Simulation summary

r2SCAN meta-GGA predicts that iridium copper silicide (IrCuSi₂) (space group No. 187) has a ρ of 8.82 g/cm³, an energy relative to competing phases of 177 meV per atom, a cohesive energy per atom of 5.38 eV atom⁻¹ and a DOS at EF of 0.37 per eV per atom.
r2SCAN+U+rVV10 gives mercury manganese chloride (Hg₂MnCl₆) (space group No. 12) a magnetization M of 0.00 Bohr magnetons per atom.
r2SCAN meta-GGA gives scandium palladium antimonide (ScPdSb) (space group No. 186) a magnitude of the Pd quadrupole coupling constant of 26.1 MHz, a max. NQR freq. (Pd) of 7.84 MHz, a Vzz(Sb) of 6.42 ×10²¹ V/m², an EFG asymmetry (Sb) of 0.00, a magnitude of the Sb quadrupole coupling constant of 84.3 MHz and a max. NQR freq. (Sb) of 25.3 MHz.
HSE06 hybrid DFT gives rubidium barium copper chloride (RbBaCuCl₄) (space group No. 11) a computed bandgap of 4.38 eV.
As measured, GaSb (F-43m) has a shear modulus of 34.2 GPa (isotropic average of measured elastic constants), a Young's modulus of 76 GPa (sphalerite), a Poisson's ratio of 0.248 (isotropic average of measured elastic constants), a C11 of 88.39 GPa (single crystal, 298 K) and a C12 of 40.3 GPa (at 298 K, from ultrasonic wave velocities). rev-vdW-DF2 gives zinc-blende GaSb (space group F-43m) an orientation-averaged shear modulus G of 28.9 GPa, an aggregate Young's modulus of 71.8 GPa, an isotropic Poisson's ratio of 0.241, an elastic modulus C11 of 73.1 GPa, an elastic modulus C12 of 32.8 GPa and an elastic modulus C13 of 32.8 GPa.
r2SCAN meta-GGA predicts that strontium scandium indium oxide (SrScIn₄O₈) (space group No. 160) has a reflectivity at 450 nm of 11 %, a reflectivity at 550 nm of 7 %, a reflectivity at 633 nm of 4 % and a reflectivity at 650 nm of 4 %.
r2SCAN+rVV10 shifted to the HSE06 gap predicts that BaYAlSe4 (space group P21/m) has a computed absorption onset energy minus bandgap of 1.03 eV, a photon energy at which the direct absorption coefficient reaches 10 μm⁻¹ of 3.73 eV, an optical absorption coefficient for vertical transitions at a wavelength of 589 nm of 0.00 per μm and a maximum theoretical PV efficiency for a 0.5-micrometer-thick absorber (direct absorption only) of 2.8 %.
r2SCAN+rVV10 predicts that zirconium titanium telluride (ZrTiTe₃) (space group No. 11) has a modulus of rigidity of 31.8 GPa, an E-modulus of 78.6 GPa, a Poisson's ratio (μ) of 0.23, a ρ of 6.48 g/cm³, a bulk modulus B of 49.2 GPa and an elastic anisotropy index Aᵁ of 0.49.
r2SCAN+SOC predicts that NbPd₂Pt intermetallic (space group No. 123) has a computed bandgap of 0.00 eV.
SOGGA predicts that Si replacing C in La₃Rh₂C₂N₃ (space group No. 139) (1 out of 10) (remark: doubtful: it includes the strain energy of another functional's geometry) has an energy of substitution of -1.91 eV.
r2SCAN with HSE06 band edges predicts that Cr vacancy in AgBiCr2O8 (space group I-4) (site 2d at 0 0.5 0.75, in equilibrium with the phases into which the crystal would decompose) (remark: By its imaginary polar vibration the perfect crystal would distort at 0 K, and these numbers are for the undistorted form) has a formation energy in the +1 charge state with the Fermi level at the valence band maximum of 2.61 eV, a formation energy in the -1 charge state with the Fermi level at the valence band maximum of 5.78 eV, a formation energy in the -2 charge state with the Fermi level at the valence band maximum of 7.23 eV, a formation energy in the -3 charge state with the Fermi level at the valence band maximum of 8.81 eV and a formation energy in the -4 charge state with the Fermi level at the valence band maximum of 10.67 eV.
r2SCAN+rVV10 with HSE06 band edges predicts that P-31m Ta2N(10-10) on Pca21 HfO2(100) (remark: this method failed a lab check: a barrier's change between two metals on one substrate) has a Schottky barrier to the conduction band of 1.80 eV and a Schottky barrier to the valence band of 4.24 eV.
r2SCAN meta-GGA gives SrY₃Ag₄ intermetallic (space group No. 123) an absorption cross section per unit volume of a small sphere in water from 400 to 700 nm of 35 μm²/μm³ and an absorption cross section per unit volume of a small sphere in water from 700 to 1350 nm of 7.8 μm²/μm³.
r2SCAN meta-GGA predicts that Rb2Mg3Mo6O16 (space group P63/mmc) has an enthalpy of formation of -2.30 eV atom⁻¹.
HSE06 with spin–orbit coupling predicts that electrons in beta-BiB3O6 (space group P21/c) (remark: The electrons are so heavy that they may hop rather than move in bands, which the calculation assumes) has a S at carrier concentration 1e+18 cm⁻³ and T = 900 K of -792 uV/K, a S at carrier concentration 1e+19 cm⁻³ and T = 900 K of -594 uV/K, a S at carrier concentration 1e+20 cm⁻³ and T = 900 K of -395 uV/K and a S at carrier concentration 1e+21 cm⁻³ and T = 900 K of -190 uV/K.
r2SCAN with spin–orbit coupling gives Ni₅Pt₂ intermetallic (space group No. 12) a MAE/V of 2.53 MJ/m³, a magnetic anisotropy energy (MAE) of 0.27 meV per magnetic atom, a magnetocrystalline anisotropy field μ₀H_A of 9.8 T, a magnetic hardness parameter κ of 2.76, a theoretical maximum energy product of 83 kJ/m³ and a net spin magnetization of 0.65 T.
r2SCAN with spin–orbit coupling predicts that rubidium silver fluoride (RbAgF₃) (space group No. 140) (remark: The undoped crystal's own electrons and holes change the coefficient by 10 μV/K or more up to 10²¹ per cm³ at 300 K, up to 10²¹ at 600 K and up to 10²¹ at 900 K, and the second set's often at heavier doping and lower temperature too. Those values, of which some even have their sign reversed, hang on the overlap, and on giving electrons and holes the same relaxation time. r2SCAN can close a real gap. HSE06 gives these bands no gap) has an electrical conductivity per relaxation time σ/τ of the undoped material at 300 K of 130 ×10¹⁸ per Ω m s, an electrical conductivity per relaxation time σ/τ of the undoped material at 600 K of 130 ×10¹⁸ per Ω m s and an electrical conductivity per relaxation time σ/τ of the undoped material at 900 K of 130 ×10¹⁸ per Ω m s.
GGA-PBEsol predicts that Ru₂Rh₃Al₅ intermetallic (space group No. 123) has a softest optical mode frequency at q = 0 (negative if unstable) of 81.21 cm-1, a phonon-limited basal-plane resistivity at 300 K of 5.803 uOhm cm, a ρph(300 K) along c of 5.874 uOhm cm, an electron-phonon coupling strength λ of 0.169 and an electron mean free path λ (300 K) of 28.87 nm.
PET-OMat-S (machine-learned potential) predicts that cadmium germanium diphosphide chalcopyrite (under biaxial strain of +1% in the (001) plane, other dimensions fixed) has an elastic strain energy of 2.015 meV per atom and a half-trace of the in-plane stress tensor (compression negative) of 1.361 GPa.
r2SCAN meta-GGA predicts that CaNbRu₂ intermetallic (space group No. 123) has an unscreened Drude plasma energy of 5.16 eV, a minimum unscreened plasma energy over polarizations of 4.35 eV, a ħω of the lowest plasmon of 11.27 eV, a solar absorptance of an opaque sample of 43 %, a visible light transmittance of a 10 nm film of 17 % and a hyperbolic bandwidth of 0.00 eV.
r2SCAN meta-GGA gives copper platinum tin sulfide (CuPtSnS₄) (space group No. 74) an electron occupation of the 3d subshell per copper atom of 9.7, a barycentre of the filled part of the Cu 3d band referenced to the Fermi energy of -2.85 eV, an electron occupation of the 5d subshell per platinum atom of 8.5, a barycentre of the filled part of the Pt 5d band referenced to the Fermi energy of -4.55 eV, an electron occupation of the 5s subshell per tin atom of 1.3 and a barycentre of the filled part of the Sn 5s band referenced to the Fermi energy of -9.13 eV.
r2SCAN meta-GGA gives ordered Hg₀.₅Cd₀.₅Te (space group No. 33) an ε∞ (r2SCAN) of 9.49.
r2SCAN meta-GGA gives copper chromium zirconium selenide (CuCrZrSe₄) (space group No. 74) an enthalpy of formation of -1.02 eV atom⁻¹.
r2SCAN meta-GGA gives LaTiIr2Al (space group I-4m2) a La 5d projected DOS at the Fermi level (states/eV per La atom) of 0.79, a La 4f projected DOS at the Fermi level (states/eV per La atom) of 0.091, a Ti 3d projected DOS at the Fermi level (states/eV per Ti atom) of 0.98, an Ir 5d projected DOS at the Fermi level (states/eV per Ir atom) of 0.33 and an Al 3p projected DOS at the Fermi level (states/eV per Al atom) of 0.53.
r2SCAN+rVV10 gives OsSbSe (space group No. 14) a computed bandgap of 1.27 eV.
HSE06 hybrid DFT predicts that iron gold oxide (FeAuO₄) (space group No. 109) has a max abs(m) in Fe atomic spheres of 3.94 μB.
r2SCAN meta-GGA gives TiTa2B2 (space group P4/mbm) a magnitude of the Ta quadrupole coupling constant of 629 MHz, a max. NQR freq. (Ta) of 129 MHz, a Vzz(B) of 0.14 ×10²¹ V/m², an EFG asymmetry (B) of 0.22, a magnitude of the B quadrupole coupling constant of 0.133 MHz and a max. NQR freq. (B) of 0.067 MHz.
r2SCAN+rVV10 predicts that tetrapotassium decachloro-μ-oxodiruthenate (K₄Ru₂OCl₁₀) (space group No. 139) has an enthalpy of formation of -1.61 eV atom⁻¹.
r2SCAN meta-GGA gives K₂Hf₃OF₁₂ (space group No. 166) (T = 300 K) a wavenumber below which vibrational modes carry 50% of the heat current of 54 cm-1 and a wavenumber below which vibrational modes carry 90% of the heat current of 130 cm-1.
r2SCAN with spin–orbit coupling predicts that Ca3In2As4 (space group Pnnm) (remark: The undoped crystal's own electrons and holes change the coefficient by 10 μV/K or more up to 10¹⁸ per cm³ at 900 K, and the second set's often at heavier doping and lower temperature too. Those values hang on the gap, and on giving electrons and holes the same relaxation time. r2SCAN usually makes a gap too narrow. HSE06 gives these bands a gap of 0.82 eV) has an intrinsic Seebeck coefficient along the a axis at 600 K of 19 uV/K, an intrinsic Seebeck coefficient along the a axis at 900 K of 126 uV/K, an undoped thermopower at 300 K with ∇T along b of -616 uV/K and an undoped thermopower at 600 K with ∇T along b of -222 uV/K.
r2SCAN with spin–orbit coupling gives copper titanium selenide (Cu₄TiSe₄) (space group No. 121) (remark: The undoped crystal's own electrons and holes change the coefficient by 10 μV/K or more up to 10¹⁸ per cm³ at 900 K, and the second set's often at heavier doping and lower temperature too. Those values hang on the gap, and on giving electrons and holes the same relaxation time. r2SCAN usually makes a gap too narrow. HSE06 gives these bands a gap of 2.05 eV) an intrinsic σ/τ along the a axis at 900 K of 0.0032 ×10¹⁸ per Ω m s and a relaxation-time-normalized electrical conductivity of the undoped crystal parallel to the c axis at 900 K of 0.0033 ×10¹⁸ per Ω m s.
r2SCAN with HSE06 band edges gives Sb vacancy in AgNiSbS3 (space group P212121) (in the growth that favours it most) a formation energy in the +1 charge state with the Fermi level at the valence band maximum of 1.67 eV, a formation energy in the -1 charge state with the Fermi level at the valence band maximum of 2.53 eV, a formation energy in the -2 charge state with the Fermi level at the valence band maximum of 3.99 eV and a formation energy in the -3 charge state with the Fermi level at the valence band maximum of 5.46 eV.